{"formula": "K₂Fe₂O(AsO₄)₂", "sg": "Pnma, no. 62", "xc": "r2SCAN+U and HSE06", "highest polar longitudinal frequency [cm-1]": 947}
{"formula": "Fe₆Al₂B", "sg": "Fm3̄m, no. 225", "xc": "r²SCAN", "plasma frequency [eV]": 4.81, "rms Fermi velocity [×10⁵ m/s]": 3.59, "resistivity times mean free path [×10⁻¹⁶ Ω m²]": 9.90, "spin polarisation of current [%]": 48}
{"formula": "tetragonal lithium metaborate", "case": "temperature: 900, bands: hse06, doping: 19", "xc": "r2SCAN's bands fitted to HSE06's (with spin-orbit coupling)", "band gap of the bands used, in HSE06 with spin-orbit coupling, negative for an overlap [eV]": 9.20}
{"formula": "Fm3̄m calcium sulfide (100)/P4₂/m palladium sulfide (001)", "xc": "r2SCAN+rVV10", "work of separation [J/m²]": 0.785, "shortest distance across [Å]": 2.33, "interface dipole [eV]": -1.21}
{"formula": "Y₃Rh₂Sn₇", "sg": "Cmmm, no. 65", "xc": "r²SCAN", "colour CIELAB (L*)": 80, "colour CIELAB (a*)": -2, "colour CIELAB (b*)": 3, "colour CIELAB (C*)": 3}
{"formula": "aluminum thiophosphate", "sg": "I222, no. 23", "xc": "r2SCAN+rVV10", "electron effective mass [electron masses]": 1.00}
{"formula": "VPS₄", "sg": "P1̄, no. 2", "xc": "r2SCAN+rVV10", "electron effective mass [electron masses]": 8.00}
{"formula": "TaCrIr₂", "sg": "P4/mmm, no. 123", "xc": "r²SCAN", "magnetic moment [μB per atom]": 0.00}
{"formula": "C₁₈H₂₆F₁₂HgN₂P₂S₂", "sg": "P1̄, no. 2", "xc": "r2SCAN+rVV10", "mean Bader charge (N) [e]": -1.05, "mean Bader charge (H) [e]": 0.09, "mean Bader charge (Hg) [e]": 0.61, "mean Bader charge (C) [e]": 0.08, "mean Bader charge (P) [e]": 4.00, "mean Bader charge (S) [e]": -0.19}
{"formula": "Sr₂Zn₄GaSnGe₂", "sg": "Amm2, no. 38", "xc": "PBEsol", "lowest optical phonon at the zone centre (negative if imaginary) [cm⁻¹]": 24.88}
{"formula": "TaMoFe₄", "sg": "P3̄m1, no. 164", "case": "biaxially strained by +2.4% in the (0001) plane", "xc": "PBEsol", "remark": "doubtful", "magnetic moment [μB per atom]": 0.51}
{"formula": "(011) weberite-type Gd₃NbO₇ surface", "sg": "C222₁, no. 20", "case": "terminated by O over O and O", "xc": "r²SCAN", "surface energy [J/m²]": 0.88}
{"formula": "Al₃AsSb₂", "sg": "I4̄m2, no. 119", "case": "biaxially strained by -3.6% in the (001) plane", "xc": "r²SCAN", "lattice constant a [Å]": 4.103, "lattice constant c [Å]": 18.62, "density [g/cm³]": 4.230, "mean distance to the nearest neighbour [Å]": 2.550, "shortest distance from Sb to its first shell of neighbours [Å]": 2.619, "longest distance from Sb to its first shell of neighbours [Å]": 2.621}
{"formula": "2H-ScCuO₂", "sg": "P6₃/mmc, no. 194", "case": "uniaxially strained by -3% along [11̄00]", "measured": "unstrained ScCuO2 (P63/mmc): volume 12.77 Å³/atom (100 K, diffraction)", "xc": "r²SCAN", "volume [Å³ per atom]": 12.5}
{"formula": "(101̄0) Pr₃NbO₄Cl₆ surface", "sg": "P6₃/m, no. 176", "case": "terminated by Cl over Cl, from the bulk band edges", "xc": "r²SCAN", "remark": "4f levels left out", "surface ionization energy [eV]": 8.70}
{"formula": "C₁₉H₂₅NO₈", "sg": "P1, no. 1", "xc": "r2SCAN+rVV10", "electron mass (along a) [m_e]": 1.1, "electron mass (at 2° from b) [m_e]": 12}
{"formula": "Fm-3m Ba2MgWO6(100) on F-43m ZnSe(100), fit 2", "xc": "r2SCAN+rVV10 with HSE06 band edges", "valence offset (film less substrate) [eV]": -1.69, "conduction offset (film less substrate) [eV]": 0.256}
{"formula": "Ca₃PdPt₈", "sg": "R3̄m, no. 166", "xc": "r²SCAN", "colour CIELAB (L*)": 83, "colour CIELAB (a*)": -2, "colour CIELAB (b*)": 7, "colour CIELAB (C*)": 7}
{"formula": "RhPdP", "sg": "F4̄3m, no. 216", "xc": "r²SCAN", "mean Bader charge (Rh) [e]": 0.00, "mean Bader charge (Pd) [e]": -0.02, "mean Bader charge (P) [e]": 0.02}
{"formula": "Cu₂InAlTe₂Se₂", "sg": "P1, no. 1", "xc": "PBEsol", "calculated band gap [eV]": 0.36}
{"formula": "HfSnWSe₆", "sg": "P3̄1m, no. 162", "xc": "r2SCAN+rVV10", "remark": "the magnetic order is undecided", "magnetic moment [μB per atom]": 0.00}
{"formula": "In₂SnBr₆", "sg": "R3, no. 146", "xc": "r2SCAN+rVV10", "electron mass (in the ab plane) [m_e]": 1.0, "electron mass (along c) [m_e]": 0.50}
{"formula": "KNi₆O₁₂", "sg": "I4/m, no. 87", "case": "double counting: following, bands: r2scan, kelvin: 600", "xc": "r2SCAN+DMFT at 600 K", "magnetic ions' share of the states at the poorer edge of the gap by DMFT, taken as 0 if there is no gap or a wide band sets it [%]": 0.00}
{"formula": "K₆Si₂O₇", "sg": "P2₁/c, no. 14", "case": "Al incorporated on the Si sublattice (Al_Si)", "xc": "r2SCAN with HSE06 band edges", "remark": "further charges may be stable", "zero phonon line (electron capture at charge 0) [eV]": 2.95, "relaxation energy (electron capture at charge 0) [eV]": 1.15, "mean phonon energy (electron capture at charge 0) [meV]": 56, "lower bound on the Huang Rhys factor (electron capture at charge 0)": 20.4, "classical barrier to nonradiative capture (electron capture at charge 0) [eV]": 0.71, "emission peak if radiative (electron capture at charge 0) [eV]": 1.80}
{"formula": "ErCd₂", "sg": "P6/mmm, no. 191", "xc": "r²SCAN", "plasma frequency [eV]": 5.66, "rms Fermi velocity [×10⁵ m/s]": 6.84, "resistivity times mean free path [×10⁻¹⁶ Ω m²]": 11.3, "lowest plasma frequency [eV]": 5.04, "highest plasma frequency [eV]": 6.73, "resistivity times mean free path along best axis [×10⁻¹⁶ Ω m²]": 7.84}
{"formula": "Sr₄CaY₃Te₈", "sg": "R3̄m, no. 166", "xc": "r2SCAN+rVV10", "field gradient Vzz (Ca) [×10²¹ V/m²]": 0.05, "field gradient's asymmetry (Ca)": 0.00, "quadrupole coupling size (Ca) [MHz]": 0.047, "highest NQR line (Ca) [MHz]": 0.010, "field gradient Vzz (Y) [×10²¹ V/m²]": 0.32, "field gradient's asymmetry (Y)": 0.48}
{"formula": "Zr₂Fe₂Al", "sg": "Immm, no. 71", "case": "+3% axial strain along [100] at fixed cross-section", "xc": "LDA", "calculated band gap [eV]": 0.00}
{"formula": "Mg₃(PO₄)₂·8H₂O", "sg": "C2/c, no. 15", "xc": "r2SCAN+rVV10", "elastic constant (C11) [GPa]": 128, "elastic constant (C12) [GPa]": 26.1, "elastic constant (C13) [GPa]": 43.4, "elastic constant (C22) [GPa]": 80.4, "elastic constant (C23) [GPa]": 17.3, "elastic constant (C33) [GPa]": 127}
{"formula": "YSc₂In", "sg": "P4/mmm, no. 123", "xc": "r²SCAN", "shear modulus [GPa]": 36.4, "Young's modulus [GPa]": 90.1, "Poisson ratio": 0.24, "density [g/cm³]": 4.84, "hydrostatic bulk modulus [GPa]": 56.8, "universal anisotropy index": 0.25}
{"formula": "L21 Mn₂TiSi", "xc": "r²SCAN", "plasma frequency [eV]": 3.19, "rms Fermi velocity [×10⁵ m/s]": 2.68, "resistivity times mean free path [×10⁻¹⁶ Ω m²]": 13.2, "spin polarisation of current [%]": -100}
{"formula": "Cd₄HgSeTe₄", "sg": "R3m, no. 160", "xc": "WC", "remark": "doubtful: the gap is so narrow that the bands may be crossed or inverted", "calculated band gap [eV]": 0.14}
{"formula": "Hf₃Pt₃As₄", "sg": "I4̄3d, no. 220", "xc": "r²SCAN", "formation energy [eV per atom]": -0.91}